Calculated properties

compound; space group; system; measured; theory; result
Ag₂TaTi; P6̄m2; -; -; DFT-PBEsol; bulk modulus K 145 GPa
PdGeSe; P213; -; -; r2SCAN+rVV10; "volumetric mass density 7.72 g cm⁻³; E_coh 4.16 eV atom⁻¹"
Cr₂O₄(OH)·H₂O; P1; -; -; DFT (r2SCAN); "maximum atomic magnetic moment μ_max 2.20 μ_B; spontaneous magnetization 0.00 T; energy of the lowest non-ferromagnetic order relative to the ferromagnetic state -13 meV per magnetic atom"
CaCu5-type LaCu5; P6/mmm; -; -; DFT-PBEsol; "D(E) averaged from about 0.2 eV below to about 0.2 eV above EF 0.661 states/eV per atom; directionally averaged bare plasma frequency 4.950 eV; basal-plane Drude plasma energy ħω_p 3.976 eV; free-carrier plasma energy in the c direction 6.472 eV; direction-averaged ρλ 10.28 10⁻¹⁶ Ω m²; ρλ figure of merit for basal-plane transport 14.09 10⁻¹⁶ Ω m²"
GaAlIn₂Lu₂N₆; Pm; -; -; DFT-PBE; mh* (harmonic average over directions) 0.668 m_e
Au₃Fe₄CuO₁₂; Im3̄; -; -; DFT (r2SCAN); magnetic moment 0.03 μB per atom
GaInAl₂O₆ (101̄0) surface; P3̄m1; t_film = 10.9 Å; -; HSE06@PBE; surface electron affinity 3.72 eV
Cu₂CsBr₃; Cmcm; -; optical gap = 3.89 eV (powder, photoluminescence excitation peak at room temperature); DFT (r2SCAN); calculated energy band gap 1.90 eV
SmTlS₂; R3̄m; -; -; r2SCAN+rVV10; volume 26.9 A^3/atom
NiAs-type CrSb (101̄0) surface; -; t_film = 13.9 Å; -; DFT-PBE; surface energy γ 0.91 J m⁻²
α-Ti; P63/mmc; at 4.5 GPa; Ti (P63/mmc) at ambient pressure: volume = 17.64 Å³/atom (diffraction); DFT-PBEsol; volume 16.1 A^3/atom
SnHfSe₂Te₂; P6̄m2; at a pressure of 3 GPa; -; PBE+D3(BJ); calculated energy band gap 0.00 eV
rhombohedral KNbO3; R3m; -; KNbO3 (perovskite, Amm2): bulk modulus = 138 GPa; LAK; bulk modulus K 113 GPa
Mo₂AsN; P6̄m2; -; -; DFT (r2SCAN); "min. optical phonon freq. at Γ (imag. as negative) 176.5 cm-1; phonon-limited basal-plane resistivity at 300 K 40.34 μΩ-cm; 300 K lattice-scattering resistivity along c 20.61 μΩ-cm; λ 0.676; electronic mean free path ℓ at 300 K 3.674 nm"
MgO; -; at a pressure of 1.5 GPa; "MgO (Fm-3m): Young's modulus = 310 GPa (at room temperature, on a single crystal); MgO (Fm-3m) at ambient pressure: C11 = 291 GPa (single crystal); MgO (periclase, Fm-3m) at ambient pressure: shear modulus = 130.8 GPa (298 K), C12 = 95.1 GPa (single crystal, 298 K)"; DFT-PBEsol; "mh* (harmonic average over directions) 0.845 m_e; arithmetic mean of the Voigt and Reuss shear moduli 128.4 GPa; Young's modulus E in the Hill approximation 305.4 GPa; C11 305.5 GPa; C12 92.78 GPa"
Mo₃Te₂Br₂; R3; -; -; a learned potential, quasi-harmonic to first order, on a structure that the potential relaxed and DFT didn't; "MLIP-predicted CLTE at T = 300 K, averaged over the three axes 10.7 10⁻⁶/K; average coefficient of linear thermal expansion between 300 and 1000 K from a machine-learned interatomic potential 11.1 10⁻⁶/K; mean Grüneisen constant at 300 K using a machine-learned force field 0.76; thermal pressure coefficient αK_T at 300 K (MLIP) 1.20 MPa/K; a-axis CTE at 300 K (MLIP) 11.0 10⁻⁶/K; αb (300 K, MLIP) 11.0 10⁻⁶/K"
rock-salt ZrC; Fm-3m; +1.5% uniaxial strain along [110]; unstrained ZrC (Fm-3m): volume = 12.98 Å³/atom (298 K, diffraction); DFT-PBEsol; volume 12.8 A^3/atom
TiAg₃CsS₄; P4̄3m; -; -; r2SCAN+rVV10; calculated energy band gap 1.62 eV
Ru₂CaP₂; I4/mmm; -; -; DFT (r2SCAN); "volumetric mass density 6.24 g cm⁻³; E_hull (compound itself excluded from the hull) -160 meV/atom; E_coh 5.32 eV atom⁻¹; D(EF) 0.25 per eV per atom"
RuCo3Si8; R-3m; -; -; SevenNet-0 (machine-learned potential); "C44 26.33 GPa; Poisson's ratio (Hill) 0.461; polycrystalline P-wave velocity 5.876 km s⁻¹; polycrystalline transverse sound velocity 1.584 km s⁻¹; θD from the mean sound velocity 226.4 K"
VAgCl₆; R3̄; -; -; G0W0 with the Wannier-Mott model (from r2SCAN); lowest direct exciton energy (G0W0+BSE) 0.92 eV
GaThGe; P6̄m2; -; -; DFT-PBEsol; "volumetric mass density 9.58 g cm⁻³; D(EF) 1.01 per eV per atom"
ZrTeSe; P2₁/m; -; -; optB86b-vdW; exfoliation energy per unit area 24.2 meV/Å^2
ReO3-type ZrCaF₆; -; compare: mixture; -; RPBE against the same mixture; RPBE energy relative to the mixture of competing phases -126 meV/atom
NaFe4S2; P42/mnm; -; -; DFT (r2SCAN); "volumetric mass density 5.17 g cm⁻³; E_hull (compound itself excluded from the hull) 268 meV/atom; E_coh 3.95 eV atom⁻¹; D(EF) 0.24 per eV per atom"
hafnon (HfSiO₄); -; -; volume = 10.73 Å³/atom (diffraction); DFT-PBE; volume 11.1 A^3/atom
β-cristobalite SiO₂; I4̄2d; -1.5% (001) biaxial strain; "unstrained SiO2 (P3121): transverse speed of sound = 4.05 km/s (Voigt-Reuss-Hill average of measured elastic constants); unstrained SiO2 (quartz): Debye temperature = 567 K (298 K, from elastic constants, from room-temperature elastic data)"; DFT-PBEsol; "polycrystalline transverse sound velocity 3.605 km s⁻¹; θD from the mean sound velocity 477.0 K"
Ag₂TmAsS₄; C2; -; -; r2SCAN+rVV10; volume 20.7 A^3/atom
IrW₂B₆; R3̄m; -; -; DFT (r2SCAN); "volumetric mass density 12.22 g cm⁻³; E_coh 6.97 eV atom⁻¹; D(EF) 0.33 per eV per atom"
NiPtGeSi; P4mm; +4.5% (010) biaxial strain; -; DFT-PBE; volume 14.5 A^3/atom
FeO₂; P3̄1m; -; -; DFT (r2SCAN); "volumetric mass density 5.30 g cm⁻³; E_coh 4.82 eV atom⁻¹; D(EF) 0.41 per eV per atom"
half-Heusler IrHfSb; F4̄3m; -; -; rev-vdW-DF2; "volumetric mass density 13.06 g cm⁻³; E_hull (compound itself excluded from the hull) -190 meV/atom"